- Ca$_{3}$Sn$_{2}$O$_{7}$ (Cmc2$_{1}$, orthorhombic): DFT (r2SCAN) molar heat capacity at constant volume at 50 K 29 J/(mol K), molar heat capacity at constant volume at 100 K 97 J/(mol K), molar heat capacity at constant volume at 200 K 192 J/(mol K), molar heat capacity at constant volume at 298 K 238 J/(mol K), molar heat capacity at constant volume at 600 K 281 J/(mol K), molar heat capacity at constant volume at 1000 K 293 J/(mol K)
- Sr$_{3}$Ga$_{2}$O$_{6}$ (I4/mmm, tetragonal): DFT (r2SCAN) molar heat capacity at constant volume at 50 K 38 J/(mol K), molar heat capacity at constant volume at 100 K 110 J/(mol K), molar heat capacity at constant volume at 200 K 192 J/(mol K), molar heat capacity at constant volume at 298 K 228 J/(mol K), molar heat capacity at constant volume at 600 K 261 J/(mol K), molar heat capacity at constant volume at 1000 K 270 J/(mol K)
- Rb$_{6}$IBr$_{5}$ (C2/m, monoclinic): r²SCAN+rVV10 molar heat capacity at constant volume at 50 K 211 J/(mol K), molar heat capacity at constant volume at 100 K 272 J/(mol K), molar heat capacity at constant volume at 200 K 292 J/(mol K), molar heat capacity at constant volume at 298 K 296 J/(mol K), molar heat capacity at constant volume at 600 K 299 J/(mol K), molar heat capacity at constant volume at 1000 K 299 J/(mol K)
- B2 YbRh: DFT (r2SCAN) molar heat capacity at constant volume at 50 K 24.2 J/(mol K), molar heat capacity at constant volume at 100 K 40.6 J/(mol K), molar heat capacity at constant volume at 200 K 47.2 J/(mol K), molar heat capacity at constant volume at 298 K 48.6 J/(mol K), molar heat capacity at constant volume at 600 K 49.6 J/(mol K), molar heat capacity at constant volume at 1000 K 49.8 J/(mol K)
- Cu$_{2}$HgGeSe$_{2}$S$_{2}$ (C2, monoclinic): DFT (r2SCAN) molar heat capacity at constant volume at 50 K 72.0 J/(mol K), molar heat capacity at constant volume at 100 K 128.0 J/(mol K), molar heat capacity at constant volume at 200 K 173.6 J/(mol K), molar heat capacity at constant volume at 298 K 186.4 J/(mol K), molar heat capacity at constant volume at 600 K 196.0 J/(mol K), molar heat capacity at constant volume at 1000 K 198.4 J/(mol K)
- magnesium gallium selenide (MgGa2Se4) (R-3m, rhombohedral): r²SCAN+rVV10 molar heat capacity at constant volume at 50 K 54.6 J/(mol K), molar heat capacity at constant volume at 100 K 109.9 J/(mol K), molar heat capacity at constant volume at 200 K 151.9 J/(mol K), molar heat capacity at constant volume at 298 K 163.8 J/(mol K), molar heat capacity at constant volume at 600 K 171.5 J/(mol K), molar heat capacity at constant volume at 1000 K 173.6 J/(mol K)
- InP$_{4}$N$_{7}$ (Pmn2$_{1}$, orthorhombic): DFT (r2SCAN) molar heat capacity at constant volume at 50 K 26 J/(mol K), molar heat capacity at constant volume at 100 K 59 J/(mol K), molar heat capacity at constant volume at 200 K 124 J/(mol K), molar heat capacity at constant volume at 298 K 172 J/(mol K), molar heat capacity at constant volume at 600 K 247 J/(mol K), molar heat capacity at constant volume at 1000 K 277 J/(mol K)
- MnVP$_{2}$O$_{7}$ (C2, monoclinic): r²SCAN+U molar heat capacity at constant volume at 50 K 26 J/(mol K), molar heat capacity at constant volume at 100 K 74 J/(mol K), molar heat capacity at constant volume at 200 K 141 J/(mol K), molar heat capacity at constant volume at 298 K 180 J/(mol K), molar heat capacity at constant volume at 600 K 238 J/(mol K), molar heat capacity at constant volume at 1000 K 258 J/(mol K)
- zinc silicate (Zn2SiO4) (I-42d, tetragonal): DFT (r2SCAN) molar heat capacity at constant volume at 50 K 18.9 J/(mol K), molar heat capacity at constant volume at 100 K 51.1 J/(mol K), molar heat capacity at constant volume at 200 K 95.9 J/(mol K), molar heat capacity at constant volume at 298 K 122.5 J/(mol K), molar heat capacity at constant volume at 600 K 156.1 J/(mol K), molar heat capacity at constant volume at 1000 K 167.3 J/(mol K); vs observed: Zn2SiO4 (R-3): heat capacity 123.3 J/(mol K) (298.15 K, evaluated compilation)
- TiRhAs (Pnma): DFT (r2SCAN) molar heat capacity at constant volume at 50 K 15.0 J/(mol K), molar heat capacity at constant volume at 100 K 42.0 J/(mol K), molar heat capacity at constant volume at 200 K 63.3 J/(mol K), molar heat capacity at constant volume at 298 K 69.3 J/(mol K), molar heat capacity at constant volume at 600 K 73.5 J/(mol K), molar heat capacity at constant volume at 1000 K 74.4 J/(mol K)
- Ca10(AsO4)6Se (P-3): DFT (r2SCAN) molar heat capacity at constant volume at 50 K 148 J/(mol K), molar heat capacity at constant volume at 100 K 373 J/(mol K), molar heat capacity at constant volume at 200 K 640 J/(mol K), molar heat capacity at constant volume at 298 K 779 J/(mol K), molar heat capacity at constant volume at 600 K 939 J/(mol K), molar heat capacity at constant volume at 1000 K 988 J/(mol K)
- Sr2Ti2As2OF2 (I4/mmm): DFT (r2SCAN) molar heat capacity at constant volume at 50 K 46.8 J/(mol K), molar heat capacity at constant volume at 100 K 118.8 J/(mol K), molar heat capacity at constant volume at 200 K 180.9 J/(mol K), molar heat capacity at constant volume at 298 K 201.6 J/(mol K), molar heat capacity at constant volume at 600 K 217.8 J/(mol K), molar heat capacity at constant volume at 1000 K 222.3 J/(mol K)
- TlClO4 (Pnma): DFT (r2SCAN) molar heat capacity at constant volume at 50 K 54.0 J/(mol K), molar heat capacity at constant volume at 100 K 69.6 J/(mol K), molar heat capacity at constant volume at 200 K 87.6 J/(mol K), molar heat capacity at constant volume at 298 K 103.8 J/(mol K), molar heat capacity at constant volume at 600 K 130.8 J/(mol K), molar heat capacity at constant volume at 1000 K 141.6 J/(mol K)
- Sr$_{6}$TeSe$_{5}$ (C2/m, monoclinic): r²SCAN+rVV10 molar heat capacity at constant volume at 50 K 133 J/(mol K), molar heat capacity at constant volume at 100 K 236 J/(mol K), molar heat capacity at constant volume at 200 K 282 J/(mol K), molar heat capacity at constant volume at 298 K 292 J/(mol K), molar heat capacity at constant volume at 600 K 298 J/(mol K), molar heat capacity at constant volume at 1000 K 299 J/(mol K)
- SbO(AsO$_{4}$) (P2$_{1}$2$_{1}$2$_{1}$, orthorhombic): DFT (r2SCAN) molar heat capacity at constant volume at 50 K 17.5 J/(mol K), molar heat capacity at constant volume at 100 K 49.0 J/(mol K), molar heat capacity at constant volume at 200 K 95.2 J/(mol K), molar heat capacity at constant volume at 298 K 122.5 J/(mol K), molar heat capacity at constant volume at 600 K 156.1 J/(mol K), molar heat capacity at constant volume at 1000 K 167.3 J/(mol K)
- Na$_{3}$Li$_{3}$Sc$_{2}$F$_{12}$ garnet: DFT (r2SCAN) molar heat capacity at constant volume at 50 K 76 J/(mol K), molar heat capacity at constant volume at 100 K 204 J/(mol K), molar heat capacity at constant volume at 200 K 350 J/(mol K), molar heat capacity at constant volume at 298 K 416 J/(mol K), molar heat capacity at constant volume at 600 K 474 J/(mol K), molar heat capacity at constant volume at 1000 K 490 J/(mol K)
- BaInGaF$_{6}$ (P3m1, trigonal): DFT (r2SCAN) molar heat capacity at constant volume at 50 K 67.5 J/(mol K), molar heat capacity at constant volume at 100 K 121.5 J/(mol K), molar heat capacity at constant volume at 200 K 176.4 J/(mol K), molar heat capacity at constant volume at 298 K 198.9 J/(mol K), molar heat capacity at constant volume at 600 K 216.9 J/(mol K), molar heat capacity at constant volume at 1000 K 221.4 J/(mol K)
- CuCrHfS$_{4}$ (Imma, orthorhombic): DFT (r2SCAN) molar heat capacity at constant volume at 50 K 35.7 J/(mol K), molar heat capacity at constant volume at 100 K 85.4 J/(mol K), molar heat capacity at constant volume at 200 K 138.6 J/(mol K), molar heat capacity at constant volume at 298 K 156.8 J/(mol K), molar heat capacity at constant volume at 600 K 170.1 J/(mol K), molar heat capacity at constant volume at 1000 K 172.9 J/(mol K)
- CaMn$_{2}$SnO$_{6}$ (R3, rhombohedral): r²SCAN+U molar heat capacity at constant volume at 50 K 21 J/(mol K), molar heat capacity at constant volume at 100 K 70 J/(mol K), molar heat capacity at constant volume at 200 K 151 J/(mol K), molar heat capacity at constant volume at 298 K 193 J/(mol K), molar heat capacity at constant volume at 600 K 233 J/(mol K), molar heat capacity at constant volume at 1000 K 243 J/(mol K)
- MgAs$_{4}$ (P4$_{1}$2$_{1}$2, tetragonal): DFT (r2SCAN) molar heat capacity at constant volume at 50 K 35.0 J/(mol K), molar heat capacity at constant volume at 100 K 75.5 J/(mol K), molar heat capacity at constant volume at 200 K 107.5 J/(mol K), molar heat capacity at constant volume at 298 K 116.5 J/(mol K), molar heat capacity at constant volume at 600 K 122.5 J/(mol K), molar heat capacity at constant volume at 1000 K 124.0 J/(mol K)
- Ti6Si2B (P-62m): DFT (r2SCAN) molar heat capacity at constant volume at 50 K 14.4 J/(mol K), molar heat capacity at constant volume at 100 K 76.5 J/(mol K), molar heat capacity at constant volume at 200 K 158.4 J/(mol K), molar heat capacity at constant volume at 298 K 189.9 J/(mol K), molar heat capacity at constant volume at 600 K 215.1 J/(mol K), molar heat capacity at constant volume at 1000 K 220.5 J/(mol K)
- InO(OH) (Pmn21): DFT (r2SCAN) molar heat capacity at constant volume at 50 K 8.8 J/(mol K), molar heat capacity at constant volume at 100 K 24.4 J/(mol K), molar heat capacity at constant volume at 200 K 48.8 J/(mol K), molar heat capacity at constant volume at 298 K 61.6 J/(mol K), molar heat capacity at constant volume at 600 K 79.6 J/(mol K), molar heat capacity at constant volume at 1000 K 88.8 J/(mol K)
- La$_{3}$Gd$_{5}$O$_{12}$ (I2$_{1}$2$_{1}$2$_{1}$, orthorhombic): DFT (r2SCAN) molar heat capacity at constant volume at 50 K 82 J/(mol K), molar heat capacity at constant volume at 100 K 204 J/(mol K), molar heat capacity at constant volume at 200 K 358 J/(mol K), molar heat capacity at constant volume at 298 K 422 J/(mol K), molar heat capacity at constant volume at 600 K 478 J/(mol K), molar heat capacity at constant volume at 1000 K 490 J/(mol K)
- delafossite YCuO$_{2}$ (R-3m, rhombohedral): DFT (r2SCAN) molar heat capacity at constant volume at 50 K 19.6 J/(mol K), molar heat capacity at constant volume at 100 K 40.4 J/(mol K), molar heat capacity at constant volume at 200 K 67.6 J/(mol K), molar heat capacity at constant volume at 298 K 80.8 J/(mol K), molar heat capacity at constant volume at 600 K 94.0 J/(mol K), molar heat capacity at constant volume at 1000 K 97.6 J/(mol K)